| formula | symmetry | system | functional | band gap by G0W0 from HSE06 [eV] | least direct gap within one spin by G0W0 from HSE06 [eV] | splitting of the conduction edge between the spins by G0W0 from HSE06 [eV] | splitting of the valence edge between the spins by G0W0 from HSE06 [eV] | experiment |
|---|---|---|---|---|---|---|---|---|
| CrNbO4 | Cmmm, orthorhombic | start: HSE06 | G0W0 from HSE06 | 2.37 | 2.41 | 0.00 | 0.00 | CrNbO4 (alloy, P42/mnm): band gap = 2.39 eV (UV-vis diffuse reflectance) |
| spinel CoFe2O4 | Fd-3m | start: HSE06 | G0W0 from HSE06 | 2.32 | 3.29 | 2.12 | 0.97 | - |
| CdNiO2 | R-3m, rhombohedral | start: HSE06 | G0W0 from HSE06 | 2.46 | 2.50 | 0.00 | 0.00 | - |
| CdFeF4 | C2/c | start: HSE06 | G0W0 from HSE06 | 3.83 | 4.14 | 0.21 | 2.26 | - |
| Li3Cu2FeO6 | C2/m | start: HSE06 | G0W0 from HSE06 | 2.37 | 2.80 | 4.26 | 0.40 | - |
| B1 MnO | - | start: HSE06 | G0W0 from HSE06 | 3.67 | 4.27 | 0.00 | 0.00 | band gap = 3.6 eV (manganosite) |